{"compound": "AlZr12Si5C6", "space_group": "#189", "method": "r2SCAN meta-GGA", "enthalpy of formation [eV atom⁻¹]": -0.86}
{"compound": "ThCa2Te2S2", "space_group": "#65", "method": "DFT (PBEsol)", "enthalpy of formation [eV atom⁻¹]": -1.69}
{"compound": "MnLiNaO3", "space_group": "#12", "method": "r2SCAN+U", "enthalpy of formation [eV atom⁻¹]": -2.07}
{"compound": "VCa5O6", "space_group": "#12", "method": "r2SCAN+U", "enthalpy of formation [eV atom⁻¹]": -3.08}
{"compound": "B3P2Sb", "space_group": "#115", "method": "PET-MAD-S 1.6 (machine-learned potential)", "enthalpy of formation [eV atom⁻¹]": -0.12}
{"compound": "Mn2Ti Laves phase", "method": "BLYP", "enthalpy of formation [eV atom⁻¹]": -0.26, "experimental value": "formation enthalpy = -86.75 kJ/mol (298 K, drop calorimetry)"}
{"compound": "RbAgAl2Br8", "space_group": "P-3", "method": "r2SCAN+rVV10", "enthalpy of formation [eV atom⁻¹]": -1.29}
{"compound": "YbPdBi", "space_group": "F-43m", "method": "r2SCAN+rVV10", "enthalpy of formation [eV atom⁻¹]": -0.88}
{"compound": "CoCuSe2S2", "space_group": "#14", "method": "r2SCAN meta-GGA", "enthalpy of formation [eV atom⁻¹]": -0.25}
{"compound": "CuNaKAs", "space_group": "#40", "method": "r2SCAN+D3(BJ)", "enthalpy of formation [eV atom⁻¹]": -0.42}
{"compound": "Au5Ag3V2", "space_group": "#38", "method": "DFT (PBEsol)", "remark": "doubtful", "enthalpy of formation [eV atom⁻¹]": 0.04}
{"compound": "AlHg3Sr2", "space_group": "#187", "method": "r2SCAN meta-GGA", "enthalpy of formation [eV atom⁻¹]": -0.47}
{"compound": "Au2Ga", "space_group": "I4/mmm", "method": "DFT (PBEsol)", "enthalpy of formation [eV atom⁻¹]": -0.13}
{"compound": "C6H9KO8", "space_group": "P21", "method": "r2SCAN+rVV10", "enthalpy of formation [eV atom⁻¹]": -0.88}
{"compound": "PdRh3Ge2", "space_group": "#26", "method": "r2SCAN meta-GGA", "enthalpy of formation [eV atom⁻¹]": -0.48}
{"compound": "GdTlK2I6", "space_group": "#5", "method": "r2SCAN+rVV10", "enthalpy of formation [eV atom⁻¹]": -1.44}